{"formula": "La₄MgMo₂O₁₂", "sg": "P-1", "xc": "r2SCAN+U", "shear modulus [GPa]": 73, "Young's modulus [GPa]": 186}
{"formula": "Ca4Pt4ZnCd", "sg": "Pmmm", "case": "1 + 1 superlattice", "xc": "DFT-r2SCAN", "energy of formation [eV/atom]": -0.9}
{"formula": "tribarium tungstate", "sg": "C2/m", "xc": "DFT-r2SCAN", "volume [Å³/atom]": 17}
{"formula": "Fe₂NiAl₃", "sg": "Pmmm", "xc": "DFT-r2SCAN", "elastic constant (C11) [GPa]": 282, "elastic constant (C12) [GPa]": 75.8, "elastic constant (C13) [GPa]": 97.6, "elastic constant (C22) [GPa]": 206, "elastic constant (C23) [GPa]": 123, "elastic constant (C33) [GPa]": 145}
{"formula": "Y₃TaO₇", "sg": "Cmcm", "case": "holes", "xc": "HSE06+SOC", "highest power factor over relaxation time (300 K) [×10¹⁰ W/(m K² s)]": 6.4, "highest power factor over relaxation time (600 K) [×10¹⁰ W/(m K² s)]": 18, "highest power factor over relaxation time (900 K) [×10¹⁰ W/(m K² s)]": 25}
{"formula": "beta-Mn-type Pd₃Ag₂S(100) slab", "xc": "DFT-r2SCAN", "surface energy [J/m2]": 1.0}
{"formula": "Y5MgZn4", "sg": "P4/mmm", "xc": "DFT-r2SCAN", "remark": "metallic, and in good metals electrons carry most of the heat", "bulk over shear modulus": 1.78, "longitudinal sound speed [km/s]": 4.47, "transverse sound speed [km/s]": 2.53, "mean sound speed [km/s]": 2.82, "Debye temperature [K]": 292, "minimum lattice thermal conductivity [W/(m K)]": 0.64}
{"formula": "TaRhCu2", "sg": "I-4m2", "xc": "DFT-PBEsol", "bulk modulus [GPa]": 226}
{"formula": "Pt4Cu3Zn", "sg": "I4/mmm", "xc": "DFT-r2SCAN", "states at the Fermi level [per eV per atom]": 0.38}
{"formula": "Pd₅Sb₂", "sg": "C2/m", "xc": "DFT-r2SCAN", "permittivity at 633 nm (ε1)": -4.0, "permittivity at 633 nm (ε2)": 16}
{"formula": "BaCu2GeS4", "sg": "P3121", "case": "+1.6% biaxial strain in the (0001) plane", "xc": "DFT-PBEsol", "calculated smallest direct gap [eV]": 0.993, "expt.": "unstrained BaCu2GeS4 (P3121): band gap 2.49 eV (UV-vis diffuse reflectance)"}
{"formula": "VMoTeSe₃", "sg": "P3m1", "xc": "r2SCAN+rVV10", "site moments (V) [μB]": 1.11}